With r2SCAN, we obtain for N1 Na3 O3 W1 (Pmn21, No. 31) a ΔE_hull of 0.0 meV/atom, an E_coh per atom of 4.85 eV per atom, a density of 4.15 g cm⁻³ and a formation energy per atom including spin-orbit coupling of -1.779 eV per atom. Experimentally, it has a formation enthalpy of -1360 kJ/mol (high-temperature calorimetry). With r²SCANh, we obtain for Cu1 Sb1 Se1 (Pnma, No. 62) a theoretical min. direct gap of 0.57 eV, a density of 5.91 g cm⁻³ and an energy relative to competing phases of -19 meV/atom. Calculations on Ag1 Mg2 Sn1 (P4/mmm, No. 123) with r2SCAN yield an interband imaginary permittivity ε″ at 0.5 eV of 5.9, an interband imaginary permittivity ε″ at 0.75 eV of 8.4, an interband imaginary permittivity ε″ at 1 eV of 27, an interband imaginary permittivity ε″ at 1.25 eV of 20, an interband imaginary permittivity ε″ at 1.5 eV of 21 and an interband imaginary permittivity ε″ at 2 eV of 25. With r2SCAN, we obtain for the (231) facet of Pt1 Zn4 (I4/m, No. 87) a WF of 4.41 eV. With r²SCAN+U, we obtain for Cr7 O12 Ti1 (P1, No. 1) a C24 of 9.8 GPa, a C25 of 1.4 GPa, a C26 of 7.3 GPa, a C34 of -8.1 GPa, a C35 of -8.2 GPa and a C36 of -5.2 GPa. Calculations on the neutral Fe vacancy (V_Fe) (site 1 of 5) in Fe4 Ni3 (P-1, No. 2) (periodic cell with 28 atoms) with r²SCAN+rVV10 yield an electronic DOS in a window of about ±0.4 eV centered on the Fermi energy of 0.670 states/eV per atom, a spin polarization around the Fermi energy of -58.57 %, a total magnetization of the cell of 51.62 μ_B and a max. atomic spin moment ms of 3.035 μ_B. With r2SCAN, we obtain for L12-ordered Fe3Pt (ε_biax = +0.5% in the (111) plane) a net magnetization of 2.32 μB/atom. Experiment gives unstrained Fe3Pt (Cu3Au (L1_2) type, ordered, Pm-3m) a saturation moment per atom of 2.2 μB (extrapolated to 0 K, magnetization). With r²SCAN+rVV10, we obtain for Cu2 S4 Sn1 Tl2 (Ibam, No. 72) a bulk modulus B of 42 GPa. Calculations on Al2 Ge1 Te1 (I-42d, No. 122) (under an applied pressure of 4 GPa) with r2SCAN yield a volume per atom of 25.1 Å^3/atom. Calculations on Cu1 N1 Y3 (Cmcm, No. 63) with r2SCAN yield an yttrium 4d density of states at the Fermi energy per eV per yttrium atom of 0.60, a copper 3d density of states at the Fermi energy per eV per copper atom of 0.071 and a nitrogen 2p density of states at the Fermi energy per eV per nitrogen atom of 0.051. With r2SCAN, we obtain for Co3 Er4 Ga16 (P4/mmm, No. 123) a wavelength of the reflectance dip of 570 nm and a reflectance at the dip of 57 %. With r²SCAN+rVV10 shifted to the HSE06 gap, we obtain for ordered Hg0.25Cd0.75S (P-43m, No. 215) a zero-frequency electronic refractive index of 2.42, an optical dielectric constant of 5.88, a n(589 nm) of 2.64, an energy at which direct absorption first reaches 1 per micrometre of 1.68 eV, a theoretical excess of the optical onset over the energy gap of 0.02 eV and an energy at which direct absorption first reaches 10 per micrometre of 2.90 eV.